Calculated properties

Calculations on Ti3AlN2 MAX phase with PBEsol+DMFT yield a γ of 10.392 mJ/(mol K²). Calculations on ScRuSi (scandium ruthenium silicide) [P-62m, No. 189] with PBEsol+DMFT yield a γ of 2.070 mJ/(mol K²). When ScRuSi (Pnma) is measured, the Sommerfeld coefficient is 12.09 mJ/(mol K²) (from 1.8 to 6 K, from the heat capacity, on a polycrystal). With PBEsol, harmonic, at constant volume, we obtain for CrTiN2 (chromium titanium nitride) [R-3m, No. 166] a harmonic Cv(298 K) from PBEsol of 74.4 J/(mol K). Calculations on Bi2ZnO6 [P-31m] with DFT-r2SCAN yield a constant-volume heat capacity (Cv, 50 K) of 37.8 J/(mol K), a constant-volume heat capacity (Cv, 100 K) of 81.0 J/(mol K), a constant-volume heat capacity (Cv, 200 K) of 144.9 J/(mol K), a constant-volume heat capacity (Cv, 298 K) of 179.1 J/(mol K), a constant-volume heat capacity (Cv, 600 K) of 211.5 J/(mol K) and a constant-volume heat capacity (Cv, 1000 K) of 219.6 J/(mol K). With DFT-r2SCAN, we obtain for K2AuPO4 [P2_1/m, No. 11] a constant-volume heat capacity (Cv, 50 K) of 50.4 J/(mol K), a constant-volume heat capacity (Cv, 100 K) of 91.2 J/(mol K), a constant-volume heat capacity (Cv, 200 K) of 128.8 J/(mol K), a constant-volume heat capacity (Cv, 298 K) of 150.4 J/(mol K), a constant-volume heat capacity (Cv, 600 K) of 180.8 J/(mol K) and a constant-volume heat capacity (Cv, 1000 K) of 192.0 J/(mol K). With DFT-r2SCAN, we obtain for Ta2V4Ga3C3 (tantalum vanadium gallium carbide) [C2/c, No. 15] an E_hull of 0.0 meV/atom, a cohesive energy Ec of 6.08 eV atom⁻¹, a total DOS at the Fermi energy of 0.55 per eV per atom, a bare electronic specific heat coefficient γ of 15.5 mJ/(mol K²), a D_calc of 8.97 g/cm^3 and a ΔHf (incl. SOC) of -0.584 eV atom⁻¹. With PBEsol+DMFT, we obtain for a slab cut parallel to the (010) plane of TaMoSi (tantalum molybdenum silicide) (t_film ≈ 12 Å, surface ∥ parent {100}_tet, Nb replacing the outermost Ta) a γ of 5.988 mJ/(mol K²). Calculations on Sc2NiIr intermetallic [P4/mmm, No. 123] with DFT-r2SCAN yield an E_hull of 30 meV/atom, a cohesive energy Ec of 5.75 eV atom⁻¹, a total DOS at the Fermi energy of 0.52 per eV per atom, a bare electronic specific heat coefficient γ of 4.92 mJ/(mol K²), a D_calc of 8.77 g/cm^3 and a ΔHf (incl. SOC) of -0.787 eV atom⁻¹. With r2SCAN+rVV10, we obtain for Y6AgTe3Se2 [C2/m, No. 12] an E_hull of 24 meV/atom, a cohesive energy Ec of 5.04 eV atom⁻¹, a total DOS at the Fermi energy of 0.40 per eV per atom, a bare electronic specific heat coefficient γ of 11.4 mJ/(mol K²), a D_calc of 6.10 g/cm^3 and a ΔHf (incl. SOC) of -1.521 eV atom⁻¹. With DFT-r2SCAN, we obtain for MgAg2Sn intermetallic [P4/mmm, No. 123] an E_hull of 81 meV/atom, a cohesive energy Ec of 2.72 eV atom⁻¹, a total DOS at the Fermi energy of 0.32 per eV per atom, a bare electronic specific heat coefficient γ of 3.00 mJ/(mol K²), a D_calc of 7.55 g/cm^3 and a ΔHf (incl. SOC) of -0.041 eV atom⁻¹. Calculations on ScRu3Ga2 intermetallic [P-3m1, No. 164] with DFT-r2SCAN yield an E_hull of 0.0 meV/atom, a cohesive energy Ec of 5.25 eV atom⁻¹, a total DOS at the Fermi energy of 0.69 per eV per atom, a bare electronic specific heat coefficient γ of 9.84 mJ/(mol K²) and a D_calc of 9.41 g/cm^3. With DFT-r2SCAN, we obtain for LuNiAl intermetallic [P-62m, No. 189] an E_hull of 11 meV/atom, a cohesive energy Ec of 4.82 eV atom⁻¹, a total DOS at the Fermi energy of 0.66 per eV per atom, a bare electronic specific heat coefficient γ of 4.68 mJ/(mol K²) and a D_calc of 8.49 g/cm^3. When it is measured, the Sommerfeld coefficient is 6.39 mJ/(mol K²) (heat capacity). With DFT-r2SCAN, we obtain for YZr3Co8 intermetallic [R3m, No. 160] an E_hull of 55 meV/atom, a cohesive energy Ec of 5.09 eV atom⁻¹, a total DOS at the Fermi energy of 0.57 per eV per atom, a bare electronic specific heat coefficient γ of 16.1 mJ/(mol K²) and a D_calc of 8.09 g/cm^3. Calculations on Sc3Mg2Pd2 intermetallic [C2/m, No. 12] with DFT-r2SCAN yield an E_hull of 57 meV/atom, a cohesive energy Ec of 3.88 eV atom⁻¹, a total DOS at the Fermi energy of 0.72 per eV per atom, a bare electronic specific heat coefficient γ of 11.83 mJ/(mol K²) and a D_calc of 4.53 g/cm^3. Calculations on Ti4C2AsSe [P-6m2, No. 187] with PBEsol+DMFT yield a γ of 8.944 mJ/(mol K²). Calculations on sodium orthothioborate (Na3BS3) [C2/c, No. 15] with DFT-r2SCAN yield a constant-volume heat capacity (Cv, 50 K) of 45.5 J/(mol K), a constant-volume heat capacity (Cv, 100 K) of 94.5 J/(mol K), a constant-volume heat capacity (Cv, 200 K) of 134.4 J/(mol K), a constant-volume heat capacity (Cv, 298 K) of 150.5 J/(mol K), a constant-volume heat capacity (Cv, 600 K) of 166.6 J/(mol K) and a constant-volume heat capacity (Cv, 1000 K) of 171.5 J/(mol K). Calculations on NiAg3Al6 intermetallic [Pnnm, No. 58] with DFT-r2SCAN yield an E_hull of 85 meV/atom, a cohesive energy Ec of 3.59 eV atom⁻¹, a total DOS at the Fermi energy of 0.23 per eV per atom, a bare electronic specific heat coefficient γ of 5.4 mJ/(mol K²) and a D_calc of 5.64 g/cm^3. Calculations on nickel diselenide (NiSe2) [R-3m, No. 166] with PBEsol+DMFT yield a γ of 6.144 mJ/(mol K²). Experiment gives NiSe2 (Pa-3) a Sommerfeld coefficient of 8.49 mJ/(mol K²) (by heat capacity). With PBEsol+DMFT, we obtain for a (1 1 0)-oriented surface of TiW2CrN2 (titanium tungsten chromium nitride) [P4mm, No. 99] (6.3 Å thick film) a γ of 10.596 mJ/(mol K²). With r2SCAN+rVV10, we obtain for In3S4 (indium sulfide) [R-3m, No. 166] an E_hull of 44 meV/atom, a cohesive energy Ec of 3.60 eV atom⁻¹, a total DOS at the Fermi energy of 0.13 per eV per atom, a bare electronic specific heat coefficient γ of 2.24 mJ/(mol K²) and a D_calc of 5.05 g/cm^3. With DFT-r2SCAN, we obtain for Pt2Ga alloyed with Au at 8 of 16 Pt positions (remark: it fails the test of stability) a relative volume of formation of -5.32 %, a formation enthalpy of -0.326 eV/atom and an energy above the convex hull of competing phases of 0.12 eV/atom. Calculations on Ta2RuPt intermetallic [Cmmm, No. 65] (under uniaxial strain of +1.6% in the [001] direction) with PBEsol+DMFT yield a γ of 5.076 mJ/(mol K²). With DFT-r2SCAN, we obtain for Sc2Pd3 intermetallic [Cmcm, No. 63] an E_hull of 32 meV/atom, a cohesive energy Ec of 4.96 eV atom⁻¹, a total DOS at the Fermi energy of 0.52 per eV per atom, a bare electronic specific heat coefficient γ of 6.10 mJ/(mol K²) and a D_calc of 7.94 g/cm^3. Calculations on LaMnNiC2 (lanthanum manganese nickel carbide) [I-4m2, No. 119] with DFT-r2SCAN yield an E_hull of 178 meV/atom, a cohesive energy Ec of 5.56 eV atom⁻¹, a total DOS at the Fermi energy of 0.41 per eV per atom, a bare electronic specific heat coefficient γ of 4.80 mJ/(mol K²) and a D_calc of 7.40 g/cm^3.